Calculated properties

Crystal	Space group	Case	measured	Functional	Cell volume per atom [Å^3/atom]
BaBeSiO4	Cm	-	-	r2SCAN	13.7
beta-germanium(IV) sulfide	P2_1/c, #14	-	volume 25.78 Å³/atom (diffraction)	HSE06+D3	24.7
HfNbV4	F-43m, #216	-	-	PET-OMat-S (machine-learned potential)	15.7
LaCuC	C2/m	-	-	r2SCAN	18.9
GaAsO4 (gallium orthoarsenate)	P2_1/c, #14	-	GaAsO4 (P3121): volume 13.63 Å³/atom (293 K, diffraction)	r2SCAN	9.5
AlInO3	Cmc2_1, #36	-	-	rVV10	12.6
Si2CN4	Aea2	+1% biaxial strain in the (001) plane	-	PBEsol	13.5
AgNbSe3	Pnma, #62	-	-	r2SCAN+rVV10	25.0
InRbSe	Cmcm, #63	uniaxial strain ∥ [010]: +1%	-	HSE06	34.3
Mo5Nb2Ta4W	I4/mmm, #139	-	-	PET-OMat-S (machine-learned potential)	16.9
K2NiF4-type dicalcium germanate	-	-	Ca2GeO4 (Pnma): volume 14.46 Å³/atom (295 K, diffraction)	LDA	11.4
S4Se2Sn3	C2/m, #12	-	-	LDA	22.7
Au3Co2Fe2Ni5	Cm, #8	-	-	r2SCAN	12.7
Ta4Nb2C3	P31m	-	-	r2SCAN+SOC	13.9
Cd5HgS3Te3	Cm, #8	(001) plane strained biaxially by -0.8%	-	PBEsol	29.1
ZrSnTaSe4Te2	Cm	-	-	PBEsol	26.4
Cl2Hg3Te2	I2_13, #199	-	volume 29.01 Å³/atom (diffraction)	MACE-MPA-0 (machine-learned potential)	32.1
La3ScSe4	Cmmm, #65	-	-	r2SCAN+rVV10	26.1
CdCsTe3Tm	Cmcm, #63	-	volume 36.54 Å³/atom (293 K, diffraction)	B3LYP	40.7
Cs2Pb2O3	I213	-	-	r2SCAN+rVV10	26.1
AgRh2Zn3	P4/mmm, #123	-	-	HSE06	14.2
AgIn3Sb2Te2	C2, #5	-	-	r2SCAN+rVV10	34.2
CuTiS3	Pnma	-	-	r2SCAN	19.1
CuHg2O6Te	C2/m, #12	-	-	r2SCAN+U	12.4